First-principles data

Cd3HgSSe3 in Amm2 / SG4 / average volume per atom: 28 A^3/atom
Pb4CdS3Se2 in R3m / r2SCAN / average volume per atom: 26 A^3/atom
Cr3MoSe8 in Pm / r2SCAN+rVV10 / average volume per atom: 20 A^3/atom
Sr2PdAl3 in R-3m / r2SCAN / average volume per atom: 22 A^3/atom
Cs4LiSn8TeI3Cl16 in P1 / HSEsol / average volume per atom: 35 A^3/atom
CaPtZnAl2 in I4mm / SevenNet-l3i5 (machine-learned potential) / average volume per atom: 20 A^3/atom
Al2Ga2GeSb2Te in C2 / HISS+SOC / average volume per atom: 28 A^3/atom
Sb in Imma / r2SCAN+D3(BJ) / average volume per atom: 30 A^3/atom [experimental value: Sb (R-3m): volume 30.14 Å³/atom (diffraction)]
Pt2GaSe6 in C2/m / r2SCAN+D4 / average volume per atom: 21 A^3/atom
Ba2PrNbO6 in P2_1/c / r2SCAN / average volume per atom: 16 A^3/atom [experimental value: volume 15.77 Å³/atom (diffraction)]
HfCoAs2 in P4/nmm / r2SCAN / average volume per atom: 16 A^3/atom
PtAg5 in P-6m2 / SCAN / average volume per atom: 16 A^3/atom